GGA-PBEsol run on magnesium calcium oxide MgCaO₂ in R3m, at 4 GPa finished: mean atomic volume = 14.1 Å3/atom
HISS+SOC run on PtRhNiAl3 in P4mm, -2.4% uniaxial strain along [110] finished: mean atomic volume = 12.9 Å3/atom
r²SCAN run on C₂HfN₂Nb₃ in Cm finished: mean atomic volume = 11.2 Å3/atom
GGA-PBEsol run on manganese vanadium oxide MnV₂O₄ in Fd-3m finished: mean atomic volume = 10.3 Å3/atom [measured: volume 11.04 Å³/atom (diffraction)]
r²SCAN run on calcium palladium germanide Ca₂PdGe₂ in C2/m finished: mean atomic volume = 21.8 Å3/atom
r2SCAN+rVV10 run on antimony selenide iodide in Pnma finished: mean atomic volume = 32.0 Å3/atom [measured: volume 31.15 Å³/atom (diffraction)]
r2SCAN+rVV10 run on Cd4MnTe5 in I-4m2 finished: mean atomic volume = 33.8 Å3/atom
HSE06+D3 run on GeS2 in P-3m1 finished: mean atomic volume = 18.8 Å3/atom [measured: GeS2 (I-42d): volume 22.88 Å³/atom (diffraction)]
r2SCAN+D4 run on rhombohedral GeSe in R3m finished: mean atomic volume = 23.2 Å3/atom [measured: GeSe (Pnma): volume 22.57 Å³/atom (diffraction)]
GGA-PBEsol run on niobium antimonide Nb₅Sb in Cmmm finished: mean atomic volume = 17.9 Å3/atom
r²SCAN run on zirconium monogermanide in Pnma finished: mean atomic volume = 18.8 Å3/atom
r²SCAN run on Fr2TlLuF6 in Fm-3m finished: mean atomic volume = 22.3 Å3/atom
PBE0 run on nickel palladium silver oxide NiPdAg₂O₄ in P2/m, +1% biaxial strain in the (001) plane finished: mean atomic volume = 12.7 Å3/atom
r²SCAN run on scandium palladium carbide Sc₆PdC₄ in Cmcm finished: mean atomic volume = 15.0 Å3/atom
r²SCAN run on barium ruthenium gallium boride BaRu₂Ga₂B in P4/mmm finished: mean atomic volume = 18.1 Å3/atom
r²SCAN run on iron germanide Fe₄Ge₃ in C2/m finished: mean atomic volume = 13.4 Å3/atom